[r2SCAN] AgYSrSe₂S [Cmcm, no. 63]: strongest infrared line wavenumber = 137 cm^-1, maximum IR mode intensity = 414 km/mol, sum of IR intensities = 1731 km/mol, highest polar LO phonon frequency = 279 cm^-1
[r²SCAN+U] MoVSr₄O₈ [C2/m, no. 12]: atomic volume = 13.8 Å³ per atom
[r²SCAN+rVV10] Cmc21 SrBi2Ta2O9(100) on P-4m2 AlInP2(001) [zincblende (100)]: work of separation per unit area = 1.23 J/m², shortest interatomic distance across the interface = 2.15 Å, interface dipole barrier = 1.17 eV
[PBEsol] Nb₄TiTe₂Se₆ [P6₃/mmc, no. 194] (remark: the magnetic order is undecided): total magnetic moment per atom = 0.00 μ_B/atom
[r²SCAN+rVV10] MnLa₃S₆ [Cmc2₁, no. 36]: heat of formation = -2.05 eV atom⁻¹
[PBEsol] GaNbZrC [P6̄m2, no. 187] (remark: without LO-TO splitting): maximum zone-center phonon frequency (no LO-TO splitting) = 615 cm^-1
[r²SCAN+rVV10 with HSE06 band edges] orthorhombic CdP₂(100)/hexagonal BeO(101̄0) junction: valence band offset of CdP₂ with respect to BeO = 3.58 eV, conduction band offset of CdP₂ with respect to BeO = -3.90 eV
[HSE06+SOC] CuPt-ordered In₂AsP [R3m, no. 160]: intrinsic a-axis conductivity normalised by the relaxation time τ at 600 K = 0.0020 ×10¹⁸ per Ω m s, intrinsic a-axis conductivity normalised by the relaxation time τ at 900 K = 0.043 ×10¹⁸ per Ω m s, σcc/τ at zero doping and T = 600 K = 0.0018 ×10¹⁸ per Ω m s, σcc/τ at zero doping and T = 900 K = 0.038 ×10¹⁸ per Ω m s
[r²SCAN+U] FeYSr₂O₅ [Cmc2₁, no. 36], T/K = 300: lattice heat conductivity = 3.7 W/m-K, lattice contribution to thermal conductivity in the isotopically pure limit = 3.7 W/m-K, κL at 100 nm grain size = 2.9 W/m-K, lattice component of thermal diffusivity = 1.5 mm²/s, heat capacity at constant volume (Cv) = 2.40 MJ/(m³ K), anharmonic phonon linewidth as a percentage of phonon frequency (weighted by heat capacity) = 2.3
[r²SCAN+rVV10] Ga₂ZnTe₂S₂ [P1, no. 1]: CBM effective mass = 0.24 m₀
[r2SCAN] PtPd₂Mg₅ [Pbam, no. 55]: calculated electronic band gap Eg with SOC included = 0.00 eV
[r2SCAN] ZrK₂TeO₆ [Fm3̄m, no. 225]: bandgap pressure coefficient αP = 63.7 meV/GPa, calculated band gap volume deformation potential = -10.8 eV, calculated hydrostatic deformation potential of the lowest direct gap (dE/d ln V) = -10.9 eV, bulk modulus −V(∂P/∂V) = 169 GPa
[r²SCAN+SOC] NaMgGaF6 [P-31c]: valence-band spin splitting Δv = 0.00 meV, valence-band spin-splitting constant = 0.00 eV Å, conduction band spin-splitting energy = 0.00 meV, conduction band spin splitting parameter αc = 0.00 eV Å
[r2SCAN] SrBaSi [P4/nmm, no. 129]: modulus of rigidity = 13.2 GPa, tensile modulus = 33.9 GPa, Poisson's coefficient ν = 0.29, density = 3.76 g cm⁻³, bulk modulus −V(∂P/∂V) = 26.0 GPa, universal elastic anisotropy (AU) = 1.0
[r2SCAN] SnAgNd [P6₃mc, no. 186]: bare Drude plasma energy = 1.61 eV, minimum Drude plasma frequency over polarization directions = 1.11 eV, energy of the lowest plasmon mode = 12.62 eV, solar-weighted absorptance of an optically thick sample = 49 %, visible light transmission (VLT) through a 10 nm film = 22 %, hyperbolic spectral bandwidth Δ(ħω) = 0.00 eV
[HSE06] ZnGaInO₄ [P2/m, no. 10], F–Sn defect pair (Fᵢ–Sn_Ga), ordered alloy structure (remark: F_i can rearrange into a lower defect): Eb for Fermi level at the valence band maximum (positive means attraction) = 0.12 eV, Eb for Fermi level in the middle of the gap (positive means attraction) = 0.88 eV, Eb for Fermi level at the conduction band minimum (positive means attraction) = 0.88 eV, Eb for neutral pair from neutral constituents (positive means attraction) = 2.96 eV
[SG4] Y₂Cl₃I₃ [P6̄, no. 174]: calculated Eg = 2.32 eV
[r²SCAN+rVV10] hexagonal TaB₂(101̄2)/cubic CaS(100) interface (remark: this method failed a lab check: work of separation): work of separation per unit area = 1.30 J/m²
[r²SCAN and r²SCAN+rVV10] SnInF₃ [Cm, no. 8]: high-frequency dielectric constant ε∞ = 4.31, ε_ion = 15.8, refr. index = 2.08, birefringence magnitude = 0.112, R (below Eg) = 0.122, electronic dipole polarizability = 12.0 Å³ per formula unit
[r2SCAN] SiGe, N interstitial migration, ordered zinc-blende, -1 charge state: Em (3D) = 1.21 eV
[r2SCAN] perovskite-type Rh₃CeB: atomic volume = 14.9 Å³ per atom; vs experiment: volume 14.56 Å³/atom (diffraction)
[r2SCAN] YLaH₄ [P4/nmm, no. 129]: modulus of rigidity = 46 GPa, tensile modulus = 114 GPa
[r2SCAN] ZrTiCSe [P-3m1]: avg. Bader vol. (Zr) = 12.8 Å3, avg. Bader vol. (Ti) = 9.4 Å3, avg. Bader vol. (C) = 14.8 Å3, avg. Bader vol. (Se) = 23.0 Å3
[r2SCAN] carlfriesite (CaTe₃O₈): Te 5s electron count per atom (filled states) = 1.2, mean energy of the filled tellurium 5s states measured from the valence band edge = -8.77 eV, Te 5p electron count per atom (filled states) = 1.6, mean energy of the filled tellurium 5p states measured from the valence band edge = -4.89 eV, O 2p electron count per atom (filled states) = 5.0, mean energy of the filled oxygen 2p states measured from the valence band edge = -2.82 eV
[r2SCAN] Hf2TiSiO8 [I-4m2], Al substituting for Si, 1 in 4: substitutional energy = 2.83 eV
[r2SCAN] NbTa₂ZrB₄ [Pmm2, no. 25]: electronic density of states N(EF) with SO coupling = 0.22 per eV per atom, atomization energy per atom with SOC = 7.30 eV atom⁻¹
[r²SCAN with HSE06 band edges] amorphous Al₂O₃/Be₃Co interface (remark: a learned potential made the glass; doubtful): Schottky barrier Φp = 4.642 eV
[r2SCAN] Co7Pd [Fm-3m]: partial DOS of Pd 4d states at EF per eV and Pd atom = 0.24, partial DOS of Co 3d states at EF per eV and Co atom = 0.74
[r2SCAN] Ca2WAl [Pmma]: density = 4.14 g cm⁻³, energy above the convex hull of competing phases = 78 meV/atom, atomization energy per atom = 4.01 eV atom⁻¹, D(EF) = 0.80 per eV per atom
[HSE06] FrFe(SO4)2 [P-3]: calculated Eg = 3.71 eV
[r2SCAN] Rh₄Sc₃Si₄ [Immm, no. 71]: K0 = 171 GPa
[r2SCAN] Ga₂RuNi₉ [P4/mmm, no. 123], 99Ru Mössbauer spectroscopy: δIS (Ru, rel. to Ru metal) = -0.03 mm/s, Ru quadrupole interaction eQV_zz = 0.12 mm/s, EFG Vzz (Ru) = 1.55 ×10²¹ V/m², EFG asymmetry parameter η at the Ru site = 0.00